{"formula": "BaZn3Sn4O12", "sg": "Im-3", "case": "Cr on Sn's site", "xc": "r²SCAN with HSE06 band edges", "number of unpaired spins in charge state +2": 0.00, "number of unpaired spins in charge state +1": 1, "number of unpaired spins in charge state 0": 2, "number of unpaired spins in charge state -1": 3}
{"formula": "HgBaCsBr5", "sg": "C2/c", "xc": "r²SCAN+rVV10", "average atomic basin volume of cesium from Bader analysis [Å^3]": 40.6, "average atomic basin volume of barium from Bader analysis [Å^3]": 28.8, "average atomic basin volume of mercury from Bader analysis [Å^3]": 26.8, "average atomic basin volume of bromine from Bader analysis [Å^3]": 44.8}
{"formula": "GaFe8NbTa2", "sg": "P3m1", "xc": "r²SCAN", "5d-projected local density of states at the Fermi level per eV per tantalum atom": 0.75, "4d-projected local density of states at the Fermi level per eV per niobium atom": 1.34, "3d-projected local density of states at the Fermi level per eV per iron atom": 0.53, "4s-projected local density of states at the Fermi level per eV per gallium atom": 0.018, "4p-projected local density of states at the Fermi level per eV per gallium atom": 0.23}
{"formula": "AuAg4La", "sg": "F-43m", "xc": "r²SCAN", "atomic volume [A^3/atom]": 20.2}
{"formula": "PdBi2AgO6", "sg": "R3", "xc": "HSE", "theoretical minimum direct band gap [eV]": 0.60}
{"formula": "wurtzite silicon carbide", "case": "+1.5% biaxial strain in the (11-20) plane", "observed": "unstrained SiC (3C, F-43m): smallest direct gap = 6.0 eV (298 K)", "xc": "TASK", "theoretical minimum direct energy gap [eV]": 5.064}
{"formula": "TaCuRb2Se4", "sg": "Fddd", "xc": "HSE", "theoretical band gap E_g [eV]": 2.92}
{"formula": "SnHfSe2Te2", "sg": "C2/m", "case": "+1% biaxial strain in the (100) plane", "xc": "LDA", "theoretical band gap E_g [eV]": 0.00}
{"formula": "GdxDy1−xVO3 (x = 0.25)", "sg": "Pnma", "case": "configurationally random alloy", "xc": "r²SCAN+U", "ΔE_mix [meV atom⁻¹]": -0.5, "Ω (regular solution model) [eV per shared site]": -0.013, "net m_s (excl. Dy 4f) [μB per atom]": 0.05, "calculated density [g/cc]": 7.66, "volume in excess of the Vegard's law prediction [%]": 0.1}
{"formula": "Al2Hg4Y3", "sg": "C2/m", "case": "on the lattice of Y3Zn4Al2", "xc": "HISS", "mean density of states in a window of roughly ±0.2 eV centred on E_F [states/eV per atom]": 0.367}
{"formula": "Bi3CeK3Se8", "sg": "R-3m", "xc": "r²SCAN+rVV10", "B/G ratio": 1.69, "P-wave velocity V_P [km/s]": 3.31, "speed of sound (transverse waves) [km/s]": 1.90, "average sound velocity [km/s]": 2.11, "Debye temp. [K]": 199, "minimum lattice thermal conductivity κ_min [W m-1 K-1]": 0.39}
{"formula": "plutonium triiodide", "case": "two-dimensional crystal", "xc": "HSE", "ionisation energy [eV]": 6.15}
{"formula": "LaRhSn2", "sg": "Cmcm", "case": "dilute Al solute", "xc": "r²SCAN", "remark": "it replaces Sn", "solution energy referenced to the solute chemical potential at saturation [eV]": 0.70, "volume difference relative to the pure host [Å³ per solute atom]": -7.6}
{"formula": "SrTi2C2", "sg": "I4/mmm", "xc": "MACE-MPA-0 (machine-learned potential)", "E_f [eV/atom]": -0.19}
{"formula": "Rb4Ce3SmS8", "sg": "R-3m", "xc": "r²SCAN+rVV10", "E(VB) − E(VB−1) in the spin channel of the valence-band maximum [eV]": 0.00, "energy spacing ΔE between the α- and β-spin valence-band tops [eV]": 0.03}
{"formula": "Ta2SnSrO7", "sg": "I-4m2", "case": "valence-band holes", "xc": "r²SCAN with spin–orbit coupling", "remark": "The undoped crystal's own electrons and holes change the coefficient by 10 μV/K or more up to 10¹⁸ per cm³ at 600 K and up to 10¹⁹ at 900 K, and the second set's often at heavier doping and lower temperature too. Those values, of which some even have their sign reversed, hang on the gap, and on giving electrons and holes the same relaxation time. r2SCAN usually makes a gap too narrow. HSE06 gives these bands a gap of 1.33 eV", "thermopower at 300 K for a doping level of 1e+18 cm⁻³ [μV K⁻¹]": 546, "thermopower at 300 K for a doping level of 1e+19 cm⁻³ [μV K⁻¹]": 347, "thermopower at 300 K for a doping level of 1e+20 cm⁻³ [μV K⁻¹]": 151, "thermopower at 300 K for a doping level of 1e+21 cm⁻³ [μV K⁻¹]": 22}
{"formula": "Li2MgPb", "sg": "Fm-3m", "xc": "r²SCAN", "second-order elastic constant C11 [GPa]": 41.8, "second-order elastic constant C12 [GPa]": 28.3, "second-order elastic constant C44 [GPa]": 43.9}
{"formula": "Al5Zn2Ti", "sg": "C2/m", "case": "-2% biaxial strain in the (010) plane", "xc": "r²SCAN", "unit cell dimension a [angstrom]": 16.59, "lattice constant b [angstrom]": 3.911, "c-axis lattice parameter [angstrom]": 3.817, "calculated density [g/cc]": 4.230, "mean NN distance [angstrom]": 2.595, "shortest bond length from Al to its first coordination sphere [angstrom]": 2.519}
{"formula": "FeMoTa", "sg": "P4/nmm", "xc": "r²SCAN", "volume-normalised absorption cross-section of a small spherical particle in water over 400–700 nm [μm²/μm³]": 9.9, "volume-normalised absorption cross-section of a small spherical particle in water over 700–1350 nm [μm²/μm³]": 4.0}
{"formula": "a-Ge–S (33.3 at.% Ge and 66.7 at.% S)", "xc": "r²SCAN+rVV10", "remark": "a learned potential made the glass; this method failed its lab check; its conductivities tend to be low", "harmonic (Allen-Feldman) thermal conductivity at 600 K [W m-1 K-1]": 0.235}
{"formula": "C19H14ClCuN3O", "sg": "P-1", "xc": "r²SCAN+rVV10", "valence band edge splitting ΔE_v between spin channels [eV]": 0.05, "opposite-spin conduction band edge above the CBM [eV]": 0.22}
{"formula": "NbHf4Sc3N8", "sg": "R-3m", "xc": "r²SCAN", "VLT (10 nm film) [%]": 69, "hyperbolic window width [eV]": 0.00, "average imaginary part of the interband relative permittivity (800–2500 nm)": 40}
{"formula": "Y2Ag5", "sg": "Ibam", "xc": "r²SCAN", "smallest silver–silver separation d_min [angstrom]": 2.82, "first-neighbor distance r(Y–Ag) [angstrom]": 3.07}
{"formula": "NiCu2S4", "sg": "Imma", "xc": "r²SCAN", "E_f [eV/atom]": -0.26}
{"formula": "NiMn2Zr3", "sg": "P4/mmm", "xc": "r²SCAN", "product of resistivity and electron mean free path along the least favourable axis [×10⁻¹⁶ Ω m²]": 76.6}
{"formula": "ZnNi4Y2Si3", "sg": "P-4m2", "xc": "r²SCAN", "incompressibility [GPa]": 142}
{"formula": "TiLiK2As2", "sg": "Ibam", "case": "at 600 K", "xc": "r²SCAN+rVV10", "median phonon group velocity (heat-carrying modes, κ_max direction) [km/s]": 1.8, "median heat-carrier lifetime in the most thermally conductive direction [ps]": 4.5}
{"formula": "In2BaO4", "sg": "P21/m", "case": "+1.6% biaxial strain in the (100) plane", "observed": "unstrained In2BaO4 (monoclinic, P21/c): band gap = 2.8 eV (powder, diffuse reflectance)", "xc": "r²SCAN", "theoretical minimum direct energy gap [eV]": 2.721}
{"formula": "Fe3MnV4", "sg": "Im-3m", "xc": "r²SCAN", "E_f [eV/atom]": -0.10}
{"formula": "2H-molybdenum diselenide", "case": "valence-band holes", "xc": "PBEsol on HSE06 bands", "transport effective mass along the a axis at 300 K [m0]": 0.79, "c-axis conductivity mass at 300 K [m0]": 1.1}
{"formula": "IrYSe3", "sg": "Pnma", "xc": "HSE06+D3, of the electrons alone, at long wavelengths", "real part of the refractive index": 3.551, "double refraction": 0.589}
{"formula": "NbHPo2", "sg": "R3m", "xc": "r²SCAN+rVV10 shifted to the HSE06 gap", "theoretical absorption onset relative to the band gap [eV]": 0.61, "direct-transition absorption onset at α = 10 × 10⁴ cm⁻¹ [eV]": 1.85, "α_dir(589 nm) [per μm]": 16, "ideal solar cell efficiency for a 0.5 μm thick absorber with direct absorption only [%]": 16.1}